DFT results

According to DFT (PBEsol), InMn (space group No. 191) (uniaxial strain ε = +2% along [11-20]) has a lowest optical-branch frequency at the BZ center (negative for an imaginary mode) of 37.17 cm-1.
At the hybrid DFT (HSE06) level, GaAlRb2S4 (space group No. 5) (SL with (m, n) = (1, 1)) shows a volume of 33 A^3/atom.
At the DFT (r2SCAN) level, Ag6TeO6 (space group No. 148) shows an ωLO,max of 599 cm-1.
According to DFT (r2SCAN), GaAu4Mn (space group No. 2) has a formation energy per atom of -0.2 eV/atom.
At the r2SCAN+rVV10 level, UAgCsS3 (space group No. 63) shows an energy above the hull (EAH) of 0.0 meV per atom, a cohesive energy of the solid of 4.62 eV/atom, a theoretical density of 5.84 g/cm3 and a formation energy per atom including spin-orbit coupling of -1.425 eV/atom.
According to r2SCAN+rVV10, the PdS2/GaSe vdW heterojunction has an interface binding energy of 13.72 meV/Å^2, a vertical distance between the layers of 3.365 Å and an interface dipole potential step of 0.013 eV.
At the hybrid DFT (HSE06) level, Ti2ZrScP2 (space group No. 107) shows a second-order elastic constant C33 of 296.6 GPa, a second-order elastic constant C44 of 105.7 GPa, a Poisson's ratio (Voigt–Reuss–Hill average) of 0.238, a longitudinal sound speed in the polycrystalline material of 7.373 km/s, an isotropic aggregate VS of 4.322 km/s and a θD from elastic constants of 562.1 K.
According to WC, CrVO2 (space group No. 166) (ferromagnetic alignment) has a net spin moment of 0.7 μ_B/atom.
According to DFT (r2SCAN), Li(i) diffusion in In2O3 (space group No. 206) (bixbyite, singly positive) has a 3D migration barrier of 0.44 eV.
At the DFT (r2SCAN) level, a Mn-on-Ga substitution (site 1 of 2) in hexagonal Ga2S3 (1/12 substitution) shows a total magnetic moment per cell of 4 μB and a maximum local spin moment of 4.062 μB.
According to DFT (r2SCAN), HfZnLaAs3 (space group No. 11) has a density of electronic states g(E) within roughly 0.4 eV on either side of the Fermi level of 0.113 states/eV per atom.
According to r2SCAN+D4, Al4GaAs2Sb3 (space group No. 119) (biaxially strained by -1.5% in the (001) plane) has a volume of 26 A^3/atom.
According to DFT (r2SCAN), Ru3CoW (space group No. 8) (uniaxial strain ε = -0.5% along [001]) has a density of electronic states g(E) within roughly 0.2 eV on either side of the Fermi level of 0.939 states/eV per atom, a total energy per atom referenced to zero strain of 0.335 meV per atom and an applied uniaxial stress (σ > 0 for tension) of -1.502 GPa.
According to DFT (r2SCAN), AlPd2La5 (space group No. 140) has a 3p orbital population per Al atom (occupied states) of 2.2 and an occupied Al 3p band center relative to the Fermi level of -1.20 eV.
At the r2SCAN+D3(BJ) level, C14N2H6TeSe (space group P1) (remark: doubtful) shows a mh* (harmonic average over directions) of 0.520 m0.
According to DFT (r2SCAN), dyscrasite (Ag3Sb) (space group No. 25) has a ratio of absorption cross-section to particle volume for a small sphere suspended in water at wavelengths of 400 to 700 nm of 17 μm²/μm³ and a ratio of absorption cross-section to particle volume for a small sphere suspended in water at wavelengths of 700 to 1350 nm of 4.2 μm²/μm³.
According to DFT (r2SCAN), Ba2Cu7As6O24 (space group No. 2) has a volume of 13 A^3/atom. As measured, Ba2Cu7As6O24 (P-1) has a volume of 12.82 Å³/atom (diffraction).
According to DFT (r2SCAN), orthorhombic TaLaO4 (010) has a surface ionization potential (IP) of 6.5 eV.
At the r2SCAN+rVV10 level, LiBe2AlTe4 (space group I-42m) shows an energy above the hull (EAH) of 41 meV per atom, a cohesive energy of the solid of 3.50 eV/atom, a theoretical density of 4.57 g/cm3 and a formation energy per atom including spin-orbit coupling of -0.593 eV/atom.
At the PET-OMat-S (machine-learned potential) level, Al4PAs2Sb (space group No. 82) shows a Hill-averaged shear modulus GH of 36.97 GPa, an E_VRH of 93.13 GPa, a second-order elastic constant C11 of 98.62 GPa, a second-order elastic constant C12 of 47.64 GPa, a second-order elastic constant C13 of 47.83 GPa and a second-order elastic constant C33 of 97.60 GPa.
According to r2SCAN+rVV10 with HSE06 band edges, a W vacancy in ordered W0.75Mo0.25Se2 (space group No. 187) (Wyckoff 1a (0, 0, 0), at the chemical potential limit that most favors the defect) (remark: further charges may be stable) has a ΔEf(q = +1) with the Fermi energy at the VBM of 3.34 eV, a ΔEf(q = 0) with the Fermi energy at the VBM of 3.45 eV, a ΔEf(q = -1) with the Fermi energy at the VBM of 3.99 eV and a ΔEf(q = -2) with the Fermi energy at the VBM of 4.75 eV.
According to PET-MAD-S 1.6 (machine-learned potential), GaPd2Mg6 (space group No. 164) has a formation energy per atom of -0.3 eV/atom.
According to r2SCAN+U shifted to the HSE06 gap, MnCaO3 (space group No. 182) has a RI (long-wavelength limit) of 2.09, a high-frequency dielectric constant of 4.38, an optical constant n at 589 nm of 2.17, a static electronic birefringence of 0.265, a birefringence value (Δn) at λ = 589 nm of 0.309 and an Abbe value of 18.
At the DFT (r2SCAN) level, Hf6CuAl2 (space group P-62m) shows a formation energy per atom of -0.3 eV/atom.
At the DFT (r2SCAN) level, Y2SiO4S (space group Pbcm) (at 600 K) shows a median mean free path of heat-carrying phonons of 6.4 nm, a thermal-conductivity-weighted median phonon group velocity of 3.1 km/s and a median relaxation time of heat-carrying phonons of 2.2 ps.
At the r2SCAN+rVV10 level, Sr6TeSe5 (space group No. 12) shows an energy above the hull (EAH) of 13 meV per atom, a cohesive energy of the solid of 4.62 eV/atom, a theoretical density of 4.61 g/cm3 and a formation energy per atom including spin-orbit coupling of -2.314 eV/atom.
According to r2SCAN+rVV10, ordered Mg0.5Zn0.5Se (100) (space group No. 26) (terminated by ZnSe over MgSe and, on the other side, terminated by MgSe over ZnSe) has a surface energy γ̄ (mean of top and bottom surfaces) of 0.54 J m⁻² and a mean direction-averaged surface stress (tensile positive) of 0.3 N/m.
At the rev-vdW-DF2 level, Ge substituting for Mg in zinc-blende MgSe (space group F-43m) (1 in 27) (remark: doubtful: it includes the strain energy of another functional's geometry) shows a substitutional energy of 2.8 eV.
At the r2SCAN+U+rVV10 level, MnC6O6N2H6S2F6 (space group No. 2) shows an average partial charge on fluorine by Bader partitioning of -0.67 e.
At the r2SCAN+rVV10 level, Mg2Sr3As4 (space group No. 12) shows a 11 component of the elastic stiffness tensor in Voigt notation of 101 GPa, a 12 component of the elastic stiffness tensor in Voigt notation of 22.9 GPa, a 13 component of the elastic stiffness tensor in Voigt notation of 20.0 GPa, a 22 component of the elastic stiffness tensor in Voigt notation of 92.8 GPa, a 23 component of the elastic stiffness tensor in Voigt notation of 36.6 GPa and a 33 component of the elastic stiffness tensor in Voigt notation of 86.7 GPa.
According to r2SCAN+rVV10, Sr4PSe2Cl (space group No. 139) has a principal EFG component Vzz at the P site of -1.99 ×10²¹ V/m², a P quadrupolar asymmetry parameter ηQ of 0.00, a principal EFG component Vzz at the Se site of 1.51 ×10²¹ V/m², a Se quadrupolar asymmetry parameter ηQ of 0.00, a principal EFG component Vzz at the Cl site of 0.162 ×10²¹ V/m² and a Cl quadrupolar asymmetry parameter ηQ of 0.00.
At the DFT (r2SCAN) level, Zn2Pd8Mn (space group No. 12) shows a plasma energy ħω_p of 3.37 eV, a Fermi-surface rms average of vF of 3.69 ×10⁵ m/s, a ρλ of 19.2 ×10⁻¹⁶ Ω m², an ωp,min of 2.97 eV, a maximum plasma energy ħω_p of 3.92 eV and a ρλ product along the best axis of 15.5 ×10⁻¹⁶ Ω m².